Simulation summary

Ga₃ZnAu₄La₂ (C222, orthorhombic), Y atom occupying a La lattice site, 1 of 6 replaced by r²SCAN -> unit cell dimension a 6.294 Å, unit cell dimension b 6.310 Å, lattice parameter c 10.37 Å, average nearest-neighbor distance at the 16-coordinate dopant site 3.380 Å, relative change in volume per atom -1.018 %
AlGeP (P3m1, trigonal) by r²SCAN -> elastic constant C11 163 GPa, elastic constant C12 48.4 GPa, elastic constant C13 37.6 GPa, elastic constant C33 173 GPa, elastic constant C44 45.9 GPa, elastic constant C14 -13.5 GPa
ScPdZn4 (F-43m) by r²SCAN -> density of states at the Fermi level 0.74 per eV per atom
AuCoO2 (R-3m), (11-20) surface, 12.9 Å film by HSE -> surface electron affinity 4.14 eV
Zn₂NiCo (I4/mmm, tetragonal) by r²SCAN -> position of the reflectivity dip 420 nm, reflectance at the local minimum of the reflection spectrum 41 %
AuBa deposited on amorphous hafnium silicate by r²SCAN (remark: a learned potential made the glass; this method failed a lab check: effective work function on HfO₂) -> effective work function (EWF) 3.55 eV
aluminum(111) coating on dinickel silicide (210) by r2SCAN+rVV10 -> metal–substrate distance 1.79 Å
Ga₂Se₂Te (I4₁md, tetragonal), uniaxial [001] strain of -0.5% by HSE -> mean atomic volume 29.4 Å3/atom [measured: unstrained Ga2Se2Te (I41md): volume 28.26 Å³/atom (diffraction)]
Pt9CuSn2 (P4/mmm) by r²SCAN -> free-carrier plasma energy without interband screening 3.72 eV, unscreened plasma energy (minimum over polarisation directions) 2.78 eV, lowest bulk plasmon energy 23.00 eV, negative of the ratio of the real to the imaginary part of the permittivity at 633 nm 0.17, percentage of solar radiation absorbed by an opaque slab 38 %, T_vis of a 10 nm film 14 %
Cu₃As₂O₈ (P-1, triclinic) by r²SCAN -> calculated direct band gap 1.49 eV
NaCrHfO4 (Imma) by r2SCAN+U -> net magnetization 0.00 Bohr magnetons per atom
C₁₃H₁₂ClNO (P2₁, monoclinic) by r2SCAN+rVV10 -> mean atomic volume 9.4 Å3/atom
CuPt₄Sr₂As₃ (P-4m2, tetragonal) by r²SCAN -> minimum Pt–As interatomic distance 2.47 Å, minimum Pt–Cu interatomic distance 2.51 Å, minimum Sr–Cu interatomic distance 3.28 Å
Sn₃ZnZr₅ (P6₃/mcm, hexagonal), neutral Zn vacancy, Zn-rich chemical potentials by r²SCAN -> defect formation energy 1.10 eV
Pt₂RhTi₅ (P-4m2, tetragonal) by r²SCAN -> mean atomic volume 15.4 Å3/atom
Au₃Ta (P4/mmm, tetragonal) by r²SCAN -> reflectance (λ = 450 nm) 41 %, reflectance (λ = 550 nm) 57 %, reflectance (λ = 633 nm) 63 %, reflectance (λ = 650 nm) 64 %
Sc2SbSe (R-3m) by r²SCAN -> position of the reflectivity dip 600 nm, reflectance at the local minimum of the reflection spectrum 32 %
Pt₄Si (P4/nmm, tetragonal) by SevenNet-0 (machine-learned potential) -> min. optical phonon freq. at Γ (imag. as negative) 48.54 cm-1
SnK₂I₄ (Cmmm, orthorhombic) by r2SCAN+rVV10 -> calculated direct band gap 2.92 eV, calculated E_gap with SO coupling 2.55 eV
RhInBa₃O₆ (R-3c, rhombohedral), at a temperature of 600 K by r²SCAN -> lattice contribution to the thermal conductivity parallel to a 2.4 W/m·K, lattice thermal conductivity along [010] 2.4 W/m·K, κ_lat (c axis) 4.1 W/m·K
Eu2BiVO6 (Cmc21) by r²SCAN -> μ_0M_s 1.04 T
Pt₅Fe₄Mg (P4/mmm, tetragonal) by r2SCAN with spin–orbit coupling -> total spin magnetisation (μ₀M_spin) 1.19 T
Pd₂SmSi (Pnma, orthorhombic) by r²SCAN -> average Bader volume of Sm 17.6 Å3, average Bader volume of Pd 19.8 Å3, average Bader volume of Si 15.1 Å3
Ta₂V₀.₀₈₃Mg₀.₉₁₇O₆ (P4₂/mnm, tetragonal), random mixed crystal by HSE -> calculated band gap E_g 1.64 eV